r²SCAN gives an α-uranium trioxide(101̄0) slab (space group P3̄m1, no. 164) a VBM depth below vacuum of 7.88 eV.

GGA-PBEsol gives YScIn₂N₄ (space group Pmm2, no. 25) (uniaxial strain ε = -1% along [001]) a strain energy of 1.138 meV per atom and a σ (uniaxial, tension positive) of -2.852 GPa.

HSE gives SrCu₂SiSe₄ (space group I222, no. 23) a calculated E_g^dir of 1.31 eV and a calculated band gap with SOC of 1.31 eV.

r2SCAN+rVV10 gives C₆H₁₀N₁₈O₂ (space group P1̄, no. 2) a zz component of the O electric-field-gradient tensor in its principal axis system of 26.5 ×10²¹ V/m², an asymmetry parameter η of the O EFG tensor of 0.21, a magnitude of e²qQ/h at the O site of 16.4 MHz and a highest O NQR frequency of 4.87 MHz.

SevenNet-l3i5 (machine-learned potential) gives HfZr₂VN₄ (space group Pmmm, no. 47) a formation energy from the elements of -1.50 eV/atom.

r²SCAN predicts that BaPtZn2Ge (space group I4mm) has a mean imaginary part of the interband dielectric function from 800 to 2500 nm of 25.

HSE gives CaAuSb (space group P63mc) a calculated band gap with SOC of 0.00 eV.

GGA-PBEsol gives AuMgBi (space group P3m1, no. 156) a volumetric mass density of 10.26 g/cm³, a mean nearest-neighbour (NN) spacing of 2.799 Å, an a-axis lattice constant of 4.582 Å, a lattice parameter c of 3.832 Å and an average Mg-site bond length (3 nearest neighbors) of 2.730 Å.

r²SCAN gives Hf₂V₃Si₄ (space group P2₁/c, no. 14) a mean imaginary part of the interband dielectric function from 800 to 2500 nm of 37.

r²SCAN gives Y2RuPt3Si4 (space group P-4m2) a ρ × λ (worst axis) of 76.8 ×10⁻¹⁶ Ω m².

HSE gives SrSc(BO₃)₂ (space group R3̄, no. 148) a calculated band gap in one spin channel of 7.54 eV.

r2SCAN, at 300 K with vibrations predicts that CrB-type titanium monoboride has a vibrationally corrected r²SCAN volume at 300 K of 10.69 Å³ per atom. In the lab, TiB (Pnma) shows a volume of 10.67 Å³/atom (diffraction).

GAM gives Ta on the Ti site (next to 4 Al and 8 Co) in Ti₂NbCo₆Al₃ (space group Pmm2, no. 25) (1 of 8 replaced) (remark: doubtful: it includes the strain energy of another functional's geometry) a substitutional energy of 0.86 eV.

r2SCAN with HSE06 band edges gives a Ga vacancy defect in Sc₃Ga₅O₁₂ (space group Ia3̄d, no. 230) (on the 24d position, fractional coordinates 0.38, 0, 0.25) a ZPL energy for electron capture by the +1 charge state of 3.08 eV and a classical nonradiative multiphonon (NMP) barrier for electron capture in charge state +1 of 0.00 eV.

r2SCAN and HSE06 predicts that SrCoN₃ (space group C2/m, no. 12) has a highest infrared-active longitudinal optical mode frequency of 1953 cm-1.

r²SCAN predicts that Ti₄Nb₄Rh (space group I4/mmm, no. 139) (remark: elastically unstable) has a volumetric mass density of 7.30 g/cm³.

r²SCAN gives Hf₃Ag₂ (space group I4/mmm, no. 139) an average atomic basin volume of hafnium from Bader analysis of 19.7 Å3 and an average atomic basin volume of silver from Bader analysis of 20.2 Å3.

r2SCAN+rVV10 shifted to the HSE06 gap gives NaLi₂SbCl₈ (space group P1̄, no. 2) a calculated absorption threshold measured from the band-gap energy of 0.08 eV, a direct optical absorption onset E_onset at 10 μm⁻¹ of 2.61 eV, an α_direct at λ = 589 nm of 0.00 per μm and a theoretical maximum power conversion efficiency of a 0.5 μm thick solar cell from direct absorption of 11.9 %.

r2SCAN+rVV10 predicts that Rb₂CaYbSb₂ (space group P4̄m2, no. 115) has a formation energy from the elements of -0.95 eV/atom.

r2SCAN with HSE06 band edges gives a H interstitial defect in MgB₉N (space group R3̄m, no. 166) (under the most favorable growth conditions for the defect) (remark: further charges may be stable) a formation energy (charge -1, Fermi level at VBM) of 4.18 eV.

r²SCAN gives CaNi₂AsP (space group I4mm, no. 107) a ρ × λ (worst axis) of 14.2 ×10⁻¹⁶ Ω m².

r²SCAN predicts that Na3PbF7 (space group Cm) has a first-neighbor distance r(Pb–F) of 2.11 Å and a first-neighbor distance r(Na–F) of 2.26 Å.

r2SCAN+rVV10 predicts that Ti₃B₄(001) (Immm) on InGaSb₂(100) (P4̄m2) [zincblende (110)] has a shortest interatomic distance across the interface of 2.47 Å and a dipole potential step across the interface of -0.57 eV.

r²SCAN predicts that LiAg₂Ga₃O₆ (space group C2/m, no. 12) has a harmonic average of the effective mass of holes over crystal directions of 1.436 m_e, a G_VRH of 42.89 GPa, a Hill Young's modulus E_H of 117.2 GPa, a Γ-point frequency of the computational cell's topmost phonon branch of 690.1 cm-1, a Poisson's ratio (Hill) of 0.367 and a longitudinal sound velocity v_l (polycrystalline) of 5.697 km/s.

HSE gives full-Heusler CrCo₂Al (+2% (001) biaxial strain) (remark: doubtful: the cell isn't fully relaxed) an electronic density of states near the Fermi level (within about 0.2 eV) of 0.428 states/eV per atom, a DOS spin polarization near E_F of 16.40 %, a largest on-site spin moment of 3.202 μ_B, a strain energy of -29.83 meV per atom and an average in-plane stress (tensile positive) of -6.524 GPa.

r2SCAN+rVV10 with HSE06 band edges gives O on the P site in Ca₆Sb₂AsP (space group P2₁/c, no. 14) (under the most favorable growth conditions for the defect) (remark: further charges may be stable) a midgap formation energy of 1.52 eV.

r²SCAN predicts that RuAl2 (space group I4/mmm) has a first-neighbor distance r(Ru–Al) of 2.58 Å.

r2SCAN+rVV10 shifted to the HSE06 gap predicts that C₁₁H₁₅NO₄ (space group P2₁, no. 4) has a refractive index along the b axis at 589 nm of 1.65, a RI at 589 nm (vibration direction 49° from a) of 1.70 and a refractive index at 589 nm at 40° to the c axis of 1.80.

GGA-PBEsol gives PbSi₃ (space group P4̄m2, no. 115) (remark: without LO-TO splitting) a top zone-centre optical mode of 441 cm-1.

r²SCAN predicts that HfZrMoCu (space group F-43m) has a volume-normalized absorption cross section of a small nanosphere in water (400–700 nm) of 15 μm²/μm³ and a volume-normalized absorption cross section of a small nanosphere in water (700–1350 nm) of 3.6 μm²/μm³.

HSE06 + spin-orbit coupling predicts that conduction electrons in barium oxychloride (space group P6₃mc, no. 186) has a maximum PF/τ at 300 K of 5.7 ×10¹⁰ W/(m K² s), a maximum PF/τ at 600 K of 14 ×10¹⁰ W/(m K² s) and a maximum PF/τ at 900 K of 22 ×10¹⁰ W/(m K² s).

HSE gives MgAg₂MnO₄ (space group P2/m, no. 10) (-1.5% (001) biaxial strain) a calculated VBM–CBM gap of 1.51 eV.